r2SCAN run on chalcopyrite magnesium silicon arsenide (space group I4̄2d), applied [001]–[100] shear of +1.8% finished: frequency of the lowest Γ-point optical mode (negative values denote imaginary frequencies) = 85.84 cm^-1, mean high-frequency relative permittivity = 8.704, long-wavelength refractive index n_∞ averaged over polarisation directions = 2.950
PBEsol run on barium monoaluminate (space group P6₃22), point defect Pb_Al, 25% Pb-doped (remark: doubtful: the moment doesn't fit the electron count, so bands are partly filled on this k-mesh) finished: cell spin magnetic moment = 0.611 μ_B, maximum site-projected spin moment = 0.138 μ_B
r2SCAN run on Y₂Ni₃IrSi₄ (space group P4̄m2) finished: unscreened Drude plasma frequency ħω_p = 4.53 eV, minimum Drude plasma frequency over polarization directions = 3.79 eV, lowest plasmon excitation energy = 18.22 eV, plasmonic FOM (−Re ε/Im ε) at 633 nm = 0.04, solar absorptivity of the opaque material = 45 %, light transmittance τ_v of a 10 nm layer = 30 %
r2SCAN run on Hf₂CSe (space group R3̄m) finished: mean atomic volume = 16.1 Å³/atom
r2SCAN run on RaAl₄ (space group I4/mmm) finished: number of electrons in occupied 3p states per Al atom = 2.3, occupied Al 3p band center relative to the Fermi level = -2.88 eV
r2SCAN+U run on Ti2(SO4)3 (space group P-1) finished: number of electrons in occupied 3d states per Ti atom = 2.1, occupied Ti 3d band centre relative to the VBM = -3.53 eV, number of electrons in occupied 3p states per S atom = 1.2, occupied S 3p band centre relative to the VBM = -8.62 eV, number of electrons in occupied 2p states per O atom = 4.9, occupied O 2p band centre relative to the VBM = -5.29 eV
HSE06 run on K₂NiWO₂(PO₄)₂ (space group P4₁2₁2) finished: calculated electronic band gap = 4.37 eV
r2SCAN+U run on Tl₂NiCl₃F (space group Immm) finished: magnetization M = 0.00 μ_B/atom
r2SCAN+rVV10 with HSE06 band edges run on 2H-tin(IV) sulfide (space group P3̄m1), point defect Ga_Sn finished: N_unpaired (q = +3) = 0.00, N_unpaired (q = +2) = 1, N_unpaired (q = +1) = 0.00, N_unpaired (q = -1) = 0.00
r2SCAN run on Mg3Ni4P4 (space group Immm) finished: D(E_F) = 0.40 per eV per atom
HSE06 run on ScHfN (space group P6̄m2) finished: mean atomic volume = 15.5 Å³/atom
PBEsol run on ordered Ca₂SnSe₂.₅S₀.₅ (space group C2) (remark: doubtful) finished: mean high-frequency relative permittivity = 10.44, long-wavelength refractive index n_∞ averaged over polarisation directions = 3.231
r2SCAN+rVV10 run on amorphous Ga₂₈Te₆₆Se₆ (remark: a learned potential made the glass) finished: harmonic specific heat at 500 K = 0.227 J/(g K), harmonic specific heat at 600 K = 0.228 J/(g K)
r2SCAN+rVV10 run on Ca₂RhIn (space group Cm) finished: wavelength of the dip in R(λ) = 400 nm, dip reflectance = 41 %
r2SCAN+U run on Na₂CrF₄ (space group P2₁/c) finished: mean atomic volume = 12.7 Å³/atom [measured: volume 12.92 Å³/atom (diffraction)]
HSE06 run on Rb₂KNiF₆ (space group I4/mmm) finished: highest Ni on-site moment magnitude within atom-centered spheres = 0.83 μ_B